- ScTiAu4Al2 (space group P4/mmm): HSE06 hybrid DFT formation enthalpy -0.61 eV per atom
- RbAlW2O8 (space group P-3m1): r2SCAN meta-GGA nearest-neighbour W–O distance 1.74 Å, nearest-neighbour Al–O distance 1.89 Å, nearest-neighbour Rb–O distance 3.03 Å
- Nb2Ru3Pd3 (space group Pmmm): r2SCAN meta-GGA formation enthalpy -0.27 eV per atom
- half-Heusler TaIrSn: r2SCAN meta-GGA pressure coefficient of the band gap dE_g/dP 0.0 meV/GPa, computed dE_g/d ln V 0.01 eV, computed logarithmic volume derivative of the minimum direct bandgap -0.36 eV, bulk modulus 198 GPa
- CaCd2As2 (space group P-3m1), holes: r2SCAN with spin–orbit coupling (remark: The undoped crystal's own electrons and holes change the coefficient by 10 μV/K or more up to 10¹⁸ per cm³ at 900 K, and the second set's often at heavier doping and lower temperature too. Those values hang on the gap, and on giving electrons and holes the same relaxation time. r2SCAN usually makes a gap too narrow. HSE06 gives these bands a gap of 0.87 eV) (PF/τ)_max (600 K, abs(S) ≥ 100 μV/K) 20 ×10¹⁰ W/(m K² s)
- FeAsO4 (space group P6_422): r2SCAN with spin–orbit coupling magnetocrystalline anisotropy energy per unit volume -0.097 MJ/m³, magnetic anisotropy ΔE -0.065 meV per magnetic atom
- ScSb3Te6 (space group R-3m), antimony vacancy defect (Vac(Sb)): HSE06 hybrid DFT (remark: further charges may be stable) (+/3+) charge transition level above the VBM 0.04 eV, (+/3+) charge transition level below the CBM 0.98 eV, (3-/+) charge transition level above the VBM 0.46 eV, (3-/+) charge transition level below the CBM 0.56 eV
- CaNiCN (space group P4/nmm): r2SCAN meta-GGA σ_abs/V for a small spherical nanoparticle in water at λ = 400–700 nm 20 μm²/μm³, σ_abs/V for a small spherical nanoparticle in water at λ = 700–1350 nm 12 μm²/μm³
- Zr9Mo4P (space group P6_3/mmc): r2SCAN meta-GGA σ_abs/V for a small spherical nanoparticle in water at λ = 400–700 nm 12 μm²/μm³, σ_abs/V for a small spherical nanoparticle in water at λ = 700–1350 nm 3.8 μm²/μm³
- BaNiCuSi (space group P-6m2): r2SCAN meta-GGA (remark: metallic, and in good metals electrons carry most of the heat) electronic thermal conductivity κe at room temperature estimated using the Wiedemann-Franz law 36 W/mK, ratio of bulk to shear moduli (K/G) 2.45, longitudinal wave velocity 4.38 km/s, transverse sound velocity 2.25 km/s, average speed of sound 2.52 km/s, θ_Debye 275 K, minimum lattice thermal conductivity 0.66 W/mK
- WN2 (space group P6422): r2SCAN meta-GGA average volume per atom 20.7 Å3/atom; vs measured: WN2 (R-3m): volume 13.18 Å³/atom (diffraction)
- ordered ZnTe0.2Se0.8 (space group I-4m2): r2SCAN meta-GGA electron polaron coupling constant α 0.349, polaron binding energy E_pol (electron) 10 meV, effective mass of the electron polaron 0.13 m₀, hole Fröhlich coupling constant 0.766, hole-polaron binding energy Eb 23 meV, polaron effective mass mp* (holes) 0.54 m₀
- Zn2Cr3O8 (space group P63mc), at 300 K: r2SCAN+U median MFP of heat-carrying phonons 50 nm, median phonon group velocity (heat-carrying modes) 3.7 km/s, median phonon lifetime (heat-carrying modes) 10 ps
- Sr3CaCu4O8 (space group Pmmm), (010) facet, a half layer of Cu4O4 termination above Sr3CaO4: r2SCAN meta-GGA Δz of surface Cu (positive away from the slab center) -0.09 Å
- La2Mg2Al15 (space group R-3m): r2SCAN meta-GGA average partial charge on lanthanum by Bader partitioning 1.30 e, average partial charge on magnesium by Bader partitioning 1.52 e, average partial charge on aluminum by Bader partitioning -0.37 e
- V3S2 (space group I4/mmm): r2SCAN meta-GGA Néel temperature 838 K, mean-field estimate of the ordering temperature 1330 K, paramagnetic Curie temperature θp -1480 K, magnon band width 678 meV, maximum spin wave speed c_max 93 km/s, lowest magnon velocity 39 km/s